Computed values

| Crystal | Symmetry | Case | measured | Method | Remark | Result |
|---|---|---|---|---|---|---|
| Mo3N2 | R-3m | (01-12) surface | - | DFT-r2SCAN | - | work function 4.3 eV |
| LaTiO2N | P1 | - | - | DFT-r2SCAN | - | mean electron effective mass 1.00 m_e |
| TaPdP$_2$ | Pnma, no. 62 | - | - | DFT-r2SCAN | - | absorption of a small sphere in water (400 to 700 nm) 13 μm²/μm³; absorption of a small sphere in water (700 to 1350 nm) 4.1 μm²/μm³ |
| wolframite-type MgMoO$_4$ | P2/c, no. 13 | hole-type charge carriers | - | r²SCAN+SOC | - | Seebeck coefficient at 900 K (doping 1e+18 per cm³) 853 μV/K; Seebeck coefficient at 900 K (doping 1e+19 per cm³) 654 μV/K; Seebeck coefficient at 900 K (doping 1e+20 per cm³) 456 μV/K; Seebeck coefficient at 900 K (doping 1e+21 per cm³) 258 μV/K |
| MgS | R3m | - | MgS (Fm-3m): bulk modulus 78.9 GPa (powder, high-pressure equation of state); MgS (cubic, Fm-3m): density 2.68 g/cm³ (theoretical density) | DFT-r2SCAN | - | shear modulus 21.2 GPa; Young's modulus 56.8 GPa; Poisson ratio 0.34; density 2.06 g/cm³; hydrostatic bulk modulus 59.8 GPa; universal anisotropy index 0.20 |
| AlW$_3$O$_8$ | P-1, no. 2 | - | - | harmonic phonons in HSE06 (with PBEsol+U's Born charges) | - | root-mean-square displacement of O along one axis at 298 K by HSE06 0.068 Å; mean frequency of O's phonons by HSE06 492 cm⁻¹ |
| Sr$_3$V$_2$H$_2$O$_5$ | Immm, no. 71 | temp. 600 K | - | DFT-r2SCAN | - | median free path (heat carriers) 18 nm; median speed (heat carriers) 3.7 km/s; median lifetime (heat carriers) 3.8 ps |
| CsPTeSe3 | C2/m | - | - | r²SCAN+rVV10 | - | energy above hull 10 meV/atom; cohesive energy 3.04 eV/atom; density 4.59 g/cm³; formation energy with spin-orbit coupling -0.553 eV/atom |
| Li2MgCl4 | Cmmm | - | - | PET-MAD-S 1.6+D3(BJ) (machine-learned potential) | - | volume 19 Å³/atom |
| C$_{14}$H$_{20}$Se$_4$ | P2$_1$/c, no. 14 | - | - | r²SCAN+rVV10 | - | mean Bader basin volume (C) 10.2 Å³; mean Bader basin volume (H) 6.6 Å³; mean Bader basin volume (Se) 28.9 Å³ |
| Sr2CaWO6 | Pmmn | - | - | r²SCAN shifted to the HSE06 gap | - | onset of direct absorption at 1 per μm 4.63 eV; computed onset above band gap 0.31 eV; onset of direct absorption at 10 per μm 4.94 eV; direct absorption at 589 nm 0.00 per μm; efficiency of an ideal solar cell 0.5 μm thick by direct absorption 0.0 % |
| melt-quenched amorphous Si$_{0.67}$Sr$_{0.2}$Al$_{0.13}$O$_{1.735}$ | - | - | - | r²SCAN+rVV10 | a learned potential made the glass | density 2.877 g/cm³; Young's modulus 70.999 GPa; mean coordination of the cations 4.573; mean bond length 1.944 Å; formation energy -3.098 eV/atom |
| SrBi2Se4 | R-3m | - | - | r²SCAN+rVV10 | - | distance to the next valence band 0.81 eV |
| Fm-3m Al(110)/F-43m InP(110) interface | - | - | Al on InP: Schottky barrier for electrons 0.5 eV ((100) face, 300 K, n-type, chemically etched surface, I-V), Schottky barrier for holes 1.12 eV ((100) face, 300 K, p-type, chemically etched surface, C-V) | r²SCAN+rVV10 with HSE06 band edges | this method failed a lab check: a barrier's change between two metals on one substrate | electron barrier 0.304 eV; hole barrier 1.08 eV |
| melt-quenched amorphous Sn$_{0.71}$Ga$_{0.15}$In$_{0.14}$O$_{1.86}$ | - | - | - | r²SCAN+rVV10 | a learned potential made the glass | Cahill-Pohl minimum thermal conductivity at 300 K 0.98 W/(m K); Cahill-Pohl minimum thermal conductivity at high temperature 1.1 W/(m K); longitudinal speed of sound 5.31 km/s; transverse speed of sound 2.74 km/s |
| C14H18Cl2N6O6 | P-1 | - | - | r²SCAN+rVV10 | - | mean Bader basin volume (C) 7.3 Å³; mean Bader basin volume (H) 5.0 Å³; mean Bader basin volume (O) 15.1 Å³; mean Bader basin volume (N) 15.3 Å³; mean Bader basin volume (Cl) 30.1 Å³ |